First-principles data

ordered InAs$_{0.6}$Sb$_{0.4}$ (space group R3m)
functional: PET-OMAD-S (machine-learned potential)
min. optical phonon freq. at Γ (imag. as negative): 24.88 cm-1
average lattice thermal conductivity at room temperature: 8.205 W m-1 K-1
lattice thermal conductivity κ$_⊥$ (normal to c) at room temperature: 8.598 W m-1 K-1
c-axis phonon thermal conductivity κ$_{ph}$ at room temperature: 7.420 W m-1 K-1
directionally averaged lattice thermal conductivity at room temperature without isotope scattering: 8.228 W m-1 K-1

CdCl2-type NiI$_2$ (space group R$\bar{3}$m)
functional: rVV10
calculated minimum direct energy gap: 0.62 eV
measured: NiI2 (P-3m1): band gap = 2.03 eV (film, 1 layer, 2 K, scanning tunnelling spectroscopy)

SnVY (space group P4/nmm)
functional: r2SCAN
remark: elastically unstable
mass density: 6.12 g/cm^3

Sr3CaO4 (space group Cmmm), Li on Ca's site
functional: r²SCAN with HSE06 band edges
zero-phonon energy for electron capture at a centre of charge 0: 3.89 eV
lattice relaxation energy for electron capture by the 0 charge state: 0.76 eV
mean phonon energy ħω for electron capture at q = 0: 44 meV
lower limit on the Huang–Rhys factor for electron capture by a center of charge 0: 17.3
configuration-coordinate crossing-point barrier for electron capture by the 0 charge state: 3.22 eV
emission peak energy for radiative electron capture in charge state 0: 3.13 eV

BiCsGeS$_4$ (space group P2$_1$/c), (1 0 0) face, top layer BiS$_2$, then S, from the bulk band edges
functional: HSE06
CBM depth below vacuum: 3.4 eV

TeOF2 (space group P21), electrons
functional: r²SCAN + SOC
S (900 K, doping 1e+18 cm⁻³): -743 μV K⁻¹
S (900 K, doping 1e+19 cm⁻³): -545 μV K⁻¹
S (900 K, doping 1e+20 cm⁻³): -348 μV K⁻¹
S (900 K, doping 1e+21 cm⁻³): -161 μV K⁻¹

IrHo (space group Pm$\bar{3}$m)
functional: MACE-MPA-0 (a learned potential that was trained on PBE), at its own relaxed structure and not DFT's
formation energy: -0.9 eV atom⁻¹
measured: formation enthalpy = -161 kJ/mol, or -0.836 eV/atom (298 K, high temperature calorimetry)

SrLaNi2Sn4 (space group Amm2)
functional: r2SCAN
EFG tensor eigenvalue V$_{zz}$ for Sr: 2.15 ×10²¹ V/m²
η$_Q$(Sr): 0.59
Sr quadrupolar coupling magnitude: 15.9 MHz
highest ν$_{NQR}$(Sr): 2.57 MHz
EFG tensor eigenvalue V$_{zz}$ for La: 4.70 ×10²¹ V/m²
η$_Q$(La): 0.71